Calculated properties

RuAl (110) on top of YF3 (001); r²SCAN+rVV10 (remark: this method failed a lab check: a work of adhesion's change between two substrates); reversible work per unit area to separate the interface into two free surfaces 0.72 J m-2; work of adhesion (lesser of the work of separation and twice the metal surface energy) 0.72 J m-2; Young–Dupré contact angle 137 °
ordered SnTe0.2S0.8 (Cmc21); r2SCAN; modulus of rigidity 14 GPa; Young modulus 34 GPa
C3H9BF3P (P21/m); HSE06; theoretical smallest direct gap 8.22 eV; bandgap calculated with spin–orbit coupling (SOC) 7.75 eV
LaRb3Cl6 (R-3); SevenNet-0 (machine-learned potential); heat of formation -2.2 eV/atom
AcCaTlCl6 (P-31c); r²SCAN+rVV10; convex hull distance ΔE_hull 109 meV/atom; energy of cohesion 4.23 eV/atom; density 3.77 g/cm3; formation enthalpy with spin-orbit coupling -2.401 eV/atom
MgS (100)/Cu2ZnSiTe4 (001); r²SCAN+rVV10; work per unit area to separate the interface into two free surfaces 0.470 J m-2; shortest nearest-neighbor distance across the interface 2.28 angstrom; potential step due to the interface dipole -0.852 eV
ordered In0.25Ga0.75P0.75Sb0.25 (Pm), +6.75% shear strain between [010] and [100]; MACE-MPA-0 (machine-learned potential); E_strain 11.21 meV/atom; shear stress 2.155 GPa
Ni8FeCr (P4/m), 1 + 1 superlattice; PBEsol (remark: doubtful); volume 10 Å3/atom
P21/m Y2S3(10-1) on F-43m CdTe(110); r²SCAN+rVV10 with HSE06 band edges; valence band lineup (Y2S3 measured from CdTe) -0.32 eV; conduction band lineup (Y2S3 measured from CdTe) 0.73 eV
ReCu3Cl2F6 (C2/m); r²SCAN+rVV10; mean Cu Bader volume 13.0 Å^3; mean Re Bader volume 11.4 Å^3; mean Cl Bader volume 24.5 Å^3; mean F Bader volume 13.0 Å^3
Sc2Te3O9 (P21/c); r2SCAN; heat of formation -2.1 eV/atom
Cr2CeK3O8 (Cm); r²SCAN+U shifted to the HSE06 gap; theoretical blueshift of the absorption onset from the bandgap 0.20 eV; direct optical absorption onset E_onset at 10 μm⁻¹ 1.75 eV; coefficient of direct absorption for 589 nm light 24 per μm; ideal solar conversion efficiency of a 0.5 micron thick PV cell without phonon-assisted absorption 23.1 %
GdMnO3 (Pnma); HSEsol; theoretical energy gap 2.1 eV; vs measured: band gap 1.2 eV (UV-visible absorption)
UKRbBr6 (P-31c); HSE06; magnitude of the largest U magnetic moment within atomic spheres 1.94 μ_B
cubic TaN (100)/CuAl (001); r²SCAN+rVV10; work per unit area to separate the interface into two free surfaces 2.33 J m-2; shortest nearest-neighbor distance across the interface 1.91 angstrom; contact potential across the interface -0.708 eV
BaMg2P2 (P-3m1), holes; HSE06 + spin-orbit coupling; maximum S²σ/τ at room temperature for abs(S) ≥ 100 μV/K 15 ×10¹⁰ W/(m K² s)
Pt2CoSe6 (C2/m); r²SCAN+rVV10; orbital-resolved DOS at E_F for Co 3d (eV⁻¹ per Co atom) 0.53; orbital-resolved DOS at E_F for Pt 5d (eV⁻¹ per Pt atom) 0.13; orbital-resolved DOS at E_F for Se 4p (eV⁻¹ per Se atom) 0.36
Mo4Be3ZnN8 (R3m); PBEsol; density 6.70 g/cm3; signed distance to the hull of all other phases (positive above) 39 meV/atom
α-quartz SiO2 (P3221), pair made of carbon incorporated on the oxygen sublattice and zirconium incorporated on the silicon sublattice; HSE06 (remark: C_O–Zr_Si(+4) has rearranged away from the named sites; C_O–Zr_Si(+4) may not be converged; the host may rearrange around C_O–Zr_Si(+4); a lower state of C_O–Zr_Si(+4) may be missing); binding energy (E_F at the VBM, energy cost of separating the pair) 2.63 eV
CoSbTe (Pmn21); PBEsol + spin-orbit coupling; phonon energy at which the cumulative resistivity at 77 K reaches 50% of its total 15 meV
Ba3RhIn (C2/m); r2SCAN; DOS at E_F 0.49 per eV per atom
Fe2SrBa2O6 (I4/mmm); r2SCAN; ⟨μ_spin(Fe)⟩ including induced moments 4.71 μ_B
Sc3ZnIn (Cmcm); r2SCAN; electron population outside the atomic regions per formula unit 0.23
CaRb3Ge2Cl9 (P-3m1); HSE06; theoretical smallest direct gap 3.26 eV; bandgap calculated with spin–orbit coupling (SOC) 3.22 eV